First-principles data

Formula  Space group  System  Method  Remark  Result  experiment
HfSTe  -  sheet  DFT (PBE)  -  lowest optical phonon frequency at Γ (imaginary shown as negative) 86.31 1/cm  -
ThHgAsP  R3m  -  HSE06 hybrid DFT  -  net spin moment 0.0 μB per atom  -
ScInN2  P3m1  -  PW91+SOC  -  computed band-gap energy 1.5 eV  -
Cs3MnO4  I-42m  -  DFT (PBE)  -  computed band-gap energy 1.5 eV  -
TeCl  C2/m  -  r2SCAN+D4  -  formation enthalpy -0.5 eV atom⁻¹  -
rhombohedral LaAlO3  R-3c  +2% biaxial strain in the (0001) plane  r2SCAN0  -  computed min. direct gap 6.740 eV  unstrained LaAlO3 (R-3c): band gap = 5.6 eV (single crystal, optical measurement)
α-NiS  P63/mmc  -  DFT (PBEsol)  -  elastic stiffness coefficient c13 116.5 GPa; elastic stiffness coefficient c33 243.7 GPa; elastic stiffness coefficient c44 10.85 GPa; Poisson's ratio from the Hill-averaged bulk and shear moduli 0.432; longitudinal sound speed in the polycrystalline material 5.667 km s⁻¹; shear sound speed (polycrystalline) 1.958 km s⁻¹  -
zinc-blende cadmium sulphide  -  -  DFT (PBEsol)  doubtful  directionally averaged linear coefficient of thermal expansion (CTE) at room temperature 3.775 ×10⁻⁶ K⁻¹  CdS (phase not stated): linear thermal expansion coefficient = 4.2 10⁻⁶/K (polycrystal, 300 K, pressed)
Li2NbS3  P-1  -  r2SCAN meta-GGA  -  net spin moment 0.0 μB per atom  -
CsCl-type HoZn  -  -  PBEsol, Reuss's bound at 300 K  -  Reuss-averaged bulk modulus at room temperature (PBEsol) 66 GPa  -
Fe7O9F3  R3  -  r2SCAN+U  -  D_calc 4.89 g/cm³  -
Eu(PF6)Cl  R3m  transition: Curie  r2SCAN+rVV10 fit to orders, Monte Carlo  -  Curie temperature TC by total-energy mapping 6 K  -
CsLa2I4Cl  I4/mcm  -  HSE06+D3  -  formation enthalpy -1.8 eV atom⁻¹  -
MgZn2O3  I4/mmm  uniaxial [001] strain of -0.75%  DFT (PBEsol)  -  lowest optical phonon frequency at Γ (imaginary shown as negative) 126.2 1/cm; directionally averaged lattice thermal conductivity κL at room temperature 11.94 W/m-K; average κL at room temperature (isotopically pure) 12.10 W/m-K  -
KBaScF6  P3m1  -  r2SCAN meta-GGA  -  computed band-gap energy 7.5 eV  -
Mo  Im-3m  -  PET-OMat-S (machine-learned potential)  -  volume per atom 16 Å³ per atom  volume = 15.59 Å³/atom (diffraction)